Computed values

W7S30 (P1, #1)
functional: HSE06+D3
computed SOC-corrected band gap: 2.25 eV

C4H8Cl3MnN (Cmc21, #36)
functional: r2SCAN+rVV10
energy above the convex hull: 133 meV/atom
atomization energy per atom: 4.12 eV/atom
density: 1.94 g cm⁻³

Ba7Ca2Mn3Cr2O20 (C2/m, #12)
functional: r2SCAN+U
energy above the convex hull: 0.0 meV/atom
density: 5.36 g cm⁻³

TiV3Ge2C2 (P3m1, #156)
functional: DFT-r2SCAN
average QTAIM charge of Ti: 1.50 e
average QTAIM charge of V: 1.29 e
average QTAIM charge of Ge: -0.85 e
average QTAIM charge of C: -1.83 e

SrZnO2 (Pna21)
functional: DFT-HSE06
computed bandgap: 3.63 eV
expt.: SrZnO2 (Pnma): band gap 3.95 eV (nanostructure, optical absorption edge)

CuFeO3 (R-3)
functional: the RPA on the spins' coupling (on r2SCAN+U's orbitals)
RPA energy difference ΔE = E(AFM) − E(FM): -260 meV per magnetic atom

Yb2Ni12P7 (P-6, #174)
functional: DFT-r2SCAN
avg. Bader vol. (Yb): 13.5 Å^3
avg. Bader vol. (Ni): 10.5 Å^3
avg. Bader vol. (P): 14.4 Å^3

CaPd3Ti4O12 (Im-3, #204)
functional: DFT-r2SCAN
E_form: -2.46 eV/atom

1T-HfS2 (P-3m1), sheet, 1 layer
functional: r2SCAN+D3(BJ)
cleavage energy: 0.33 J/m2

Sc2RuGa (P4/mmm, #123)
functional: DFT-r2SCAN
modulus of elasticity in shear: 62.4 GPa
E: 158 GPa
Poisson's coefficient ν: 0.27
density: 6.17 g cm⁻³
incompressibility K: 112 GPa
universal anisotropic index: 0.37

ScRhGe (Pnma, #62)
functional: DFT-r2SCAN
median-to-maximum ratio of the plasma frequencies along the three principal axes: 0.88
flat-surface absorptance averaged over the solar spectrum: 49 %
visible light transmittance of a film 10 nm thick: 24 %
−ε1/ε2 at 633 nm: 0.00
power reflection coefficient at 633 nm: 45 %
polarised reflectance contrast ΔR at 633 nm: 4 points

Ca3Zn3BiP2H3 (R3, #146)
functional: r2SCAN+SOC
E_form: -0.69 eV/atom